Calculated properties

## V6C5 (P3112)
r2SCAN results
mean on-site interatomic force constant (IFC) for V: 301 N/m
mean on-site interatomic force constant (IFC) for C: 301 N/m

## Ca2BeSi2O7 (P-421m)
r2SCAN results
shear modulus μ: 66.7 GPa
elastic modulus: 168 GPa
Poisson ratio: 0.26
density ρ: 3.12 g/cc
bulk modulus −V(∂P/∂V): 118 GPa
universal anisotropy index A^U: 0.36
experiment: density 3.113 g/cm³ (gugiaite, X-ray density)

## Fe7Al (I4/mmm)
r2SCAN results
shear modulus μ: 69 GPa

## Ba2CrNbO6 (Fm-3m), uniaxial strain ∥ [111]: +0.8%
PBEsol results
remark: not the ground state
total magnetic moment per atom: 0.30 Bohr magnetons per atom

## rhombohedral BaTiO3 (R3m), interstitial Fe
r2SCAN with HSE06 band edges results
N_unpaired (q = +4): 4
N_unpaired (q = +3): 3
N_unpaired (q = +2): 2
N_unpaired (q = +1): 1

## Bi4O4ICl3 (P4mm)
HSE06 results
theoretical band gap: 2.41 eV
experiment: Bi4O4ICl3 (alloy, P4/nmm): band gap 2.24 eV (optical absorption edge)

## Cs8ZrMo6O24 (C2/m)
r2SCAN shifted to the HSE06 gap results
index of refraction at 589 nm along a principal axis tilted 52° from a: 1.85
index of refraction along b at a wavelength of 589 nm: 1.85
n (λ = 589 nm, E at 34° to c): 1.87

## InVCl2F (P4/mmm)
r2SCAN+U results
Néel temperature TN: 100 K
T_ord (mean field): 139 K
asymptotic Curie temperature: -143 K
spin wave (SW) bandwidth WSW: 24 meV
maximum magnon velocity v_max: 10 km/s

## C22H36CdN6O10S4 (P-1)
r2SCAN+rVV10 shifted to the HSE06 gap results
index of refraction at 589 nm along a principal axis tilted 27° from a: 1.71
refractive index for 589 nm light polarised at an angle of 47° to the b-axis: 1.79
n (λ = 589 nm, E at 41° to c): 1.98

## TiAl (P4/mmm), at the lattice parameters of MnAl
r2SCAN results
frequency of the lowest Γ-point optical mode (negative values denote imaginary frequencies): 398.6 cm-1

## Mg8Ag (I4/mmm)
r2SCAN results
ε2^inter(3 eV): 2.5
ε2^inter(5 eV): 0.53

## bixbyite In2O3 (Ia-3), Si_{In}-F_{O} associate
HSE06 results
Eb (positive means attraction) for F_{O}⁺ + Si_{In}⁺ → (F_{O}–Si_{In})²⁺: 0.20 eV

## MgPd2Ag6 (C2/m), (001) slab, film thickness 6.0 Å
PBEsol results
density of electronic states g(E) within roughly 0.2 eV on either side of the Fermi level: 0.336 states/eV per atom

## NbVTe2 (P2/c)
r2SCAN+rVV10 results
V/N: 23.2 Å3/atom

## Zr3O (P-31c), on the lattice of Ti3O
r2SCAN results
average nearest-neighbor distance: 2.126 Å
average nearest-neighbor distance at the 2-coordinate Zr site: 2.128 Å

## Sc3Hf4NbN8 (R-3m)
HSE06 results
theoretical band gap: 0.00 eV

## HoTeI (Pmmn), (013) slab
r2SCAN+rVV10 results
γ_surf: 0.24 J/m^2

## Li2IrTeSe5 (Cmmm)
r2SCAN results
density ρ: 5.94 g/cc
decomposition energy (negative if stable): 242 meV atom⁻¹
cohesive energy: 3.19 eV/atom
DOS at EF: 0.28 per eV per atom

## Ga5Al3TeSe7 (P3m1)
PET-OMat-S+D3(BJ) (machine-learned potential) results
ΔEf: -0.55 eV/atom

## Na2Li2PbSb2 (R-3m)
r2SCAN results
hole eff. mass (directional harmonic avg.): 0.465 m₀

## spinel MnCr2S4
r2SCAN results
effective density of states in the valence band at 300 K: 9.4e+20 per cm³
VB1–VB2 splitting in the spin channel of the VBM: 0.00 eV
energy separation between the spin-up and spin-down valence-band maxima: 0.00 eV

## Na2Ca3Si3O10 (C2/c)
r2SCAN results
total magnetic moment per atom: 0.00 Bohr magnetons per atom

## Y2Ag7O2Br7Cl2 (I4/mmm)
r2SCAN with the gap of HSE06, with independent particles results
thin-film extinction coefficient (k) at λ = 193 nm: 1.26
refractive index n of the film at 193 nm: 1.96

## TiTaRh6 (P4/mmm)
r2SCAN results
nearest-neighbour Rh–Rh distance: 2.71 Å
closest Ti–Rh contact distance: 2.71 Å
closest Ta–Rh contact distance: 2.72 Å

## Zr6BBi2 (P-62m)
r2SCAN results
ε2^inter(3 eV): 15
ε2^inter(5 eV): 9.5

## Zr2Ni9In (P4/mmm)
r2SCAN results
second-order elastic constant C11: 254 GPa
second-order elastic constant C12: 148 GPa
second-order elastic constant C13: 147 GPa
second-order elastic constant C33: 254 GPa
second-order elastic constant C44: 109 GPa
second-order elastic constant C66: 105 GPa

## Ga2Te5 (Cmc21)
r2SCAN results
refractive index for light polarized along the a axis: 4.205
n (E ∥ b): 3.157
n (E ∥ c): 3.366

## BiCu3SnS4 (P3)
r2SCAN+rVV10 results
total magnetic moment per atom: 0.00 Bohr magnetons per atom

## Y2AlSi (Amm2)
optB86b-vdW results
V/N: 23.1 Å3/atom

## 12R-Rb2LiFeF6
r2SCAN+U results
ΔEf: -2.98 eV/atom

## LaPt6B2 (P6/mmm)
r2SCAN results
theoretical Eg (with SOC): 0.00 eV

## AgAuAl2Te4 (I-4), at T = 300 K
r2SCAN+rVV10 results
κL along a in a single 100 nm grain: 0.41 W m-1 K-1
intragranular κ_lat along the b axis (grain size 100 nm): 0.41 W m-1 K-1
intragranular κ_lat along the c axis (grain size 100 nm): 0.34 W m-1 K-1